First-principles data

AgBiS4Sn (Imma) / r²SCAN+rVV10 / band-gap shift per unit pressure -10.9 meV/GPa / calculated derivative of the band gap with respect to ln V 0.69 eV / calculated dE_g^dir/d ln V -0.80 eV / K 63.4 GPa
CsCl-type CoSi (Pm-3m) / r2SCAN / average volume per atom 10.6 Å^3/atom
MnNiO8P2 (P2_1/m) / r²SCAN+U / electron density-of-states effective mass 4.3 m_e / electron effective density of states (Nc) at 300 K 2.2e+20 cm^-3 / energy offset of the next same-spin conduction band 0.88 eV / hole mass 6.3 m_e / density of states effective mass of holes 10 m_e / valence-band effective DOS at 300 K 8.2e+20 cm^-3
Na2AsI5 (Cm) / r²SCAN+rVV10 / calculated E_gap 1.23 eV
C13H18N4O2 (P-1) / r²SCAN+rVV10 / electron density-of-states effective mass 9.1 m_e / electron effective density of states (Nc) at 300 K 6.9e+20 cm^-3 / energy offset of the second conduction band from the first 0.00 eV / hole mass 3.9 m_e / density of states effective mass of holes 9.5 m_e / valence-band effective DOS at 300 K 7.4e+20 cm^-3
FeRu2V3 (P4/mmm), at 12 gigapascals / PBEsol / average volume per atom 12.1 Å^3/atom
LaN4Sr2Ta (Pmn2_1) / r2SCAN / frequency of the most intense Raman mode 388 cm⁻¹ / percent of the area under the Raman spectrum due to the strongest band 17 / Raman efficiency (strongest line) 250 ×10⁻⁹ per cm per sr / total Raman efficiency S_tot 1500 ×10⁻⁹ per cm per sr / average high-frequency dielectric constant ε∞ 5.32
P63/mmc MoS2(0001) on Pm-3m SrTiO3(100), fit 2 / r²SCAN+rVV10 / work of interfacial separation 0.526 J/m^2 / shortest nearest-neighbor distance across the interface 2.84 Å / interface dipole (ID) -0.170 eV
film of orthorhombic HfSi(110) on cubic GaAs(100) / r²SCAN+rVV10 / shortest nearest-neighbor distance across the interface 2.31 Å / interface dipole (ID) -1.51 eV
AlBMgO4 (Pnma) / r2SCAN / lattice thermal conductivity κa at 300 K from r2SCAN BTE calculations 11.84 W m⁻¹ K⁻¹ / phonon thermal conductivity along b at 300 K from r²SCAN Boltzmann transport calculations 21.83 W m⁻¹ K⁻¹ / κL,c(300 K) from DFT (r2SCAN) + phonon BTE 23.46 W m⁻¹ K⁻¹ / mean free path above which phonons carry half of the heat at 300 K (Boltzmann transport, r²SCAN) 46.4 nm / r2SCAN-BTE orientationally averaged lattice thermal conductivity at 300 K in the isotopically pure limit 19.45 W m⁻¹ K⁻¹ / proportion of heat-carrying phonon scattering due to four-phonon interactions in an r2SCAN BTE calculation at 300 K 3.2 %
IrO7Pr3 (Cmcm) / r2SCAN (remark: 4f levels left out) / calculated lowest direct bandgap 0.24 eV / calculated band gap with SOC 0.33 eV; vs expt.: optical gap 0.5 eV (roughly, at room temperature, from the optical conductivity, on a single crystal)
Ba4CuInS6 (P21/c) / r²SCAN+rVV10 / mean Ba Bader volume 26.8 Å^3 / mean Cu Bader volume 15.6 Å^3 / mean In Bader volume 17.5 Å^3 / mean S Bader volume 31.4 Å^3
Cl2LaO2U (P4mm) / r²SCAN+U / high-frequency edge of the phonon DOS 531 cm⁻¹ / highest long-wavelength LO phonon frequency ωLO 529 cm⁻¹ / phonon band centre 214 cm⁻¹ / Debye characteristic temperature from the first moment of the phonon spectrum 410 K / max. phononic bandgap width 0 cm⁻¹ / zero-point energy (ZPE) 39.8 meV per atom
C16H20CoO10 (P-1) / r²SCAN+rVV10 / formation enthalpy -0.52 eV atom⁻¹
Sb2Te5 (C2/m) / MACE-MPA-0+D3(BJ) (machine-learned potential) (remark: doubtful: it relaxed to a cell whose proportions differ from the given one's by over 8%) / incompressibility 23 GPa
InNb4O6 (P4/mmm) / r2SCAN / average volume per atom 13.1 Å^3/atom
K3AuS2 (R32) / SG4 / formation enthalpy -0.69 eV atom⁻¹
CdGaSSb (R3m), Ga monovacancy (V_Ga) / r²SCAN+rVV10 with HSE06 band edges (remark: further charges may be stable) / emission FWHM at 300 K for hole capture in charge state -2 0.22 eV
Na3PrS6Tm2 (C2/m) / r2SCAN (remark: 4f levels left out) / E_hull 9 meV per atom / volumetric mass density 4.47 g/cc
Hg5I2 (C2/m) / HSE06 / calculated E_gap 0.93 eV
AgBO2 (I-42d) / r²SCAN + SOC / relaxation-time-normalized electrical conductivity of the undoped crystal at 900 K 0.00055 ×10¹⁸ per Ω m s
CdFe8Mg3(10-17) surface (R3m) / r2SCAN / γ_surf 1.66 J/m^2
glassy Hf-Y-O (cation ratio Hf:Y = 63:37) / r²SCAN+rVV10 (remark: a learned potential made the glass) / gravimetric density 7.899 g/cc / Young's modulus of elasticity 136.984 GPa / mean coordination of the cations 6.465 / mean nearest-neighbour bond distance 2.183 Å / energy of formation from the elements -3.793 eV atom⁻¹
P2RaSr2 (P-3m1) / r²SCAN+rVV10 shifted to the HSE06 gap / calculated absorption onset energy minus bandgap 0.02 eV / threshold energy for direct absorption of 10 per micrometer 2.65 eV / optical absorption coefficient for vertical transitions at a wavelength of 589 nm 0.00 per μm / ideal solar cell efficiency for a 0.5 μm thick absorber with direct absorption only 19.1 %
Mn3Co4Ga (I4/mmm) / r2SCAN / maximum magnetic moment on an individual atom 3.12 Bohr magnetons / Js 1.55 T / absolute DOS spin polarization at EF 72 %
CaO6V2 (C2/m) / r²SCAN+U, of the electrons alone, at long wavelengths / birefringence magnitude 0.234 / real part of the refractive index 1.931
Ca2HfO4 (Pbca) / r2SCAN / shear modulus 67.3 GPa / Young's modulus of elasticity 173 GPa / Poisson ratio (ν) 0.29 / volumetric mass density 5.57 g/cc / K 136 GPa / universal elastic anisotropy (AU) 0.12
In5PAs2Sb2 (Imm2), +3.6% shear strain between [100] and [001] / PET-MAD-S 1.6 (machine-learned potential) / min. optical phonon freq. at Γ (imag. as negative) 40.29 cm⁻¹
S2Zr (P6_3mc), (0001) in-plane biaxial strain of +1% / DSH / calculated E_gap 2.14 eV; vs expt.: unstrained S2Zr (C6, P-3m1): band gap 1.68 eV (indirect)
C2NaO6Yb (Pmc2_1) / r2SCAN / average volume per atom 10.7 Å^3/atom
CoIr12Mn3 (P4/mmm) / r2SCAN / first-neighbor distance r(Co–Ir) 2.67 Å / shortest Ir–Ir distance 2.67 Å / first-neighbor distance r(Mn–Ir) 2.69 Å
H9LaSr3 (Pmma) / r2SCAN / calculated lowest direct bandgap 1.10 eV